Simulation summary

Compound & Space group & Case & Method & Remark & Result & lab value \\
\hline
S$_{4}$SnZr & No. 82 & - & G0W0+BSE & - & binding energy of the lowest zero-momentum exciton 0.409 eV; optical gap (lowest bright exciton) 2.852 eV; real part of the complex refractive index at 589 nm with excitonic effects 2.452 & - \\
Ga3AlO6 & R-3 & - & HSE06 & - & calculated VBM–CBM gap 5.28 eV & Al0.5Ga1.5O3 (alloy, monoclinic beta, C2/m): band gap = 5.15 eV (film, XPS energy loss onset) \\
BiNiTe & Pmn21 & - & r2SCAN & metallic, and in good metals electrons carry most of the heat & K/G 2.15; longitudinal sound velocity 3.73 km/s; sound velocity v$_{T}$ (shear mode) 2.00 km/s; average acoustic velocity 2.23 km/s; Debye temperature T$_{D}$ 232 K; minimum lattice thermal conductivity κ$_{min}$ 0.53 W/m·K & - \\
Ir$_{4}$Sn$_{6}$Y & No. 121 & - & r2SCAN & - & bare conduction-electron plasma energy E$_{p}$ 2.83 eV; smallest principal Drude plasma energy ħω_p 1.96 eV; lowest volume plasmon energy E$_{p}$ 16.90 eV; solar-weighted absorptance of an optically thick sample 56 %; visible light transmittance of a 10 nm film 28 %; spectral width of the hyperbolic regime 0.05 eV & - \\
Na$_{3}$Se$_{6}$Sn$_{2}$Ta & No. 12 & - & r2SCAN+rVV10 & - & splitting of the top two valence bands 1.58 eV & - \\
(001)-oriented Al$_{5}$Ge$_{5}$V$_{2}$ surface & No. 63 & - & r2SCAN & on the first side of (001), N next to Al, H to Al and V & r²SCAN barrier height ΔE‡ for dissociating adsorbed NH$_{3}$ 1.03 eV; dissociative adsorption barrier of gas-phase NH$_{3}$ (r2SCAN) 0.05 eV; TS energy for NH$_{3}$ bond scission calculated with the r2SCAN meta-GGA 0.052 eV & - \\
half-Heusler LiInSn & F-43m & - & r2SCAN & - & heat of formation -0.27 eV/atom & - \\
ordered BiGa$_{0.5}$Al$_{0.5}$O$_{3}$ & No. 14 & - & HSE06 & - & calculated smallest direct gap 4.00 eV; calculated band gap in the presence of spin-orbit coupling 3.10 eV; calculated direct gap E$_{g}$,dir with spin-orbit coupling included 3.37 eV & - \\
Bi$_{2}$Li$_{3}$Sm & No. 164 & - & r2SCAN & - & Sm 5d PDOS at E$_{F}$ (states/eV/Sm atom) 0.10; Bi 6s PDOS at E$_{F}$ (states/eV/Bi atom) 0.00; Bi 6p PDOS at E$_{F}$ (states/eV/Bi atom) 0.017 & - \\
Al5As3Sb2 & R3m & (11-20) surface, 4.1 Å film & PBEsol & - & E$_{vac}$ − E$_{CBM}$ 3.79 eV & - \\
ordered CuGa$_{0.5}$Al$_{0.5}$S$_{2}$ & No. 82 & - & phonons at Γ and the response to a field (r2SCAN+rVV10) & - & zero-frequency dielectric constant ε(0) given to AMSET 8.7; effective polar-optical-phonon (POP) energy 46 meV & - \\
Al$_{2}$Au$_{6}$Sn & No. 12 & - & r2SCAN & - & plasma energy 6.35 eV; Fermi-surface rms average of v$_{F}$ 9.93 ×10⁵ m/s; ρ$_{0}$ × λ 12.7 ×10⁻¹⁶ Ω m²; lowest Drude plasma frequency 5.01 eV; highest plasma frequency ω$_{p}$ in any direction 7.03 eV; figure of merit ρλ along the optimal transport axis 10.7 ×10⁻¹⁶ Ω m² & - \\
CdSe$_{2}$Sn$_{2}$Te & No. 156 & - & PET-MAD-S 1.6 (machine-learned potential) & without LO-TO splitting & highest Γ-point phonon frequency 152 cm⁻¹ & - \\
ordered W$_{0.5}$Mo$_{0.5}$S$_{2}$ & No. 38 & - & r2SCAN+rVV10 shifted to the HSE06 gap & - & zero-frequency electronic refractive index 3.34; electronic dielectric constant 11.2; refractive index at a wavelength of 589 nm 4.05; long-wavelength refractive-index anisotropy 0.765; 589 nm birefringence 1.507; photon energy at which the direct absorption coefficient reaches 1 μm⁻¹ 2.15 eV & - \\
Sr(0001) (P6$_{3}$/mmc) on an YOF(0001) (R$\bar{3}$m) substrate & - & - & r2SCAN+rVV10 & this method failed a lab check: work of separation & work of interfacial separation 0.32 J/m² & - \\
Ba3Si2B6O16 & P-1 & - & r2SCAN + spin-orbit coupling & - & spin-orbit-induced spin splitting in the valence band 0.00 meV; valence-band spin-splitting constant 0.00 eV Å; spin-orbit-induced spin splitting in the conduction band 0.00 meV; conduction band spin splitting parameter α$_{c}$ 0.00 eV Å & - \\
F$_{3}$Rh & No. 167 & Cl substituting for F (Cl$_\text{F}$), at the allowed chemical potentials that minimize its formation energy & r2SCAN with HSE06 band edges & - & ΔE$_{f}$(q = +1) with the Fermi energy at the VBM 0.63 eV; ΔE$_{f}$(q = 0) with the Fermi energy at the VBM 0.70 eV & - \\
CrO$_{8}$V$_{3}$Zn$_{2}$ & No. 148 & 600 K & r2SCAN+U & - & phonon frequency at which cumulative κ$_{lat}$ reaches 50% of the total 76 cm⁻¹; phonon frequency at which cumulative κ$_{lat}$ reaches 90% of the total 221 cm⁻¹ & - \\
zinc-blende SiGe & F-43m & vacancy of Si next to interstitial O, an ordered alloy & r2SCAN & v_Si–O_i(0) can rearrange into a lower defect; v_Si–O_i(-1) can rearrange into a lower defect & trap level E$_{t}$ − E$_{v}$ (0/−1) 0.33 eV & - \\
La$_{2}$N$_{2}$Zn & No. 139 & - & r2SCAN & - & ρλ product along the least favorable axis 22.3 ×10⁻¹⁶ Ω m² & - \\
F$_{4}$Sn & No. 139 & F vacancy defect (Vac$_\text{F}$), 4e (0, 0, 0.25), under optimal growth conditions for forming this defect & r2SCAN+rVV10 with HSE06 band edges & - & ΔE$_{f}$(q = +1) with the Fermi energy at the VBM -2.98 eV; ΔE$_{f}$(q = 0) with the Fermi energy at the VBM 1.41 eV; ΔE$_{f}$(q = -1) with the Fermi energy at the VBM 6.01 eV & - \\
2H-MoS$_{2}$ & No. 194 & W substituting for Mo (W$_\text{Mo}$), at the allowed chemical potentials that minimize its formation energy & r2SCAN+rVV10 with HSE06 band edges & further charges may be stable; The perfect crystal gains by a distortion that a defect or a carrier set off in another calculation, so it is probably unstable at 0 K, and these numbers are for the undistorted form & defect formation energy E^f for a mid-gap Fermi level 0.05 eV & - \\
BBaBiSe$_{4}$ & No. 12 & - & r2SCAN+rVV10 & - & electron occupation of the 4p subshell per selenium atom 4.6; DOS-weighted average of E − E$_{VBM}$ over occupied Se 4p states -2.12 eV & - \\
CaCuLaPd & No. 38 & - & OFR2 & doubtful: it includes the strain energy of another functional's geometry & heat of formation -0.45 eV/atom & - \\
P63/mmc Tc(0001) on C2/c CaGa4O7(100) & - & - & r2SCAN+rVV10 with HSE06 band edges & this method failed a lab check: a barrier's change between two metals on one substrate & electron Schottky barrier 1.43 eV; hole Schottky barrier 3.05 eV & - \\
Cu2SbSe4 & P-42m & - & r2SCAN & - & Cu 3d PDOS at E$_{F}$ (states/eV/Cu atom) 0.89; Sb 5s PDOS at E$_{F}$ (states/eV/Sb atom) 0.026; Sb 5p PDOS at E$_{F}$ (states/eV/Sb atom) 0.079; Se 4p PDOS at E$_{F}$ (states/eV/Se atom) 0.95 & - \\
Al$_{3}$H$_{12}$La & No. 166 & - & HSE06 & - & calculated VBM–CBM gap 4.78 eV & - \\
HfMnC & P-62m & - & TM & - & average DOS within approximately ±0.2 eV of the Fermi level 0.469 states/eV per atom & - \\
AuO$_{4}$Te & No. 12 & - & HSE06 & - & calculated smallest direct gap 1.50 eV; calculated band gap in the presence of spin-orbit coupling 1.34 eV; calculated direct gap E$_{g}$,dir with spin-orbit coupling included 1.40 eV & - \\
O$_{5}$Sc$_{2}$Sr$_{3}$Te & No. 123 & - & r2SCAN & - & K/G 1.80; longitudinal sound velocity 5.63 km/s; sound velocity v$_{T}$ (shear mode) 3.18 km/s; average acoustic velocity 3.54 km/s; Debye temperature T$_{D}$ 407 K; minimum lattice thermal conductivity κ$_{min}$ 1.0 W/m·K & - \\
NiRuCuZn3 & Amm2 & - & r2SCAN & - & V/N 12.5 Å^3/atom & - \\
Co$_{11}$Ga$_{24}$Pd & No. 139 & - & r2SCAN & - & elastic shear modulus 65 GPa; elastic modulus 168 GPa & - \\